DFT results

DFT-HSE06 gives Ca3CuON2 in P4/mmm, tetragonal a computed band gap of 0.00 eV. DFT-HSE06 gives Ra2ZrS4 in I4/mmm, tetragonal a computed band gap of 1.50 eV. DFT (LDA) gives vacancy-ordered double perovskite caesium hexachloroplumbate(IV) in Fm-3m, cubic (at the lattice parameters of Cs2GeCl6) a computed band gap of 0.90 eV. DFT-HSE06 predicts that K8Na3Tl13 in R-3m, rhombohedral has a computed band gap of 0.00 eV. Experimentally, it has a band gap of 0 eV (metallic, no gap).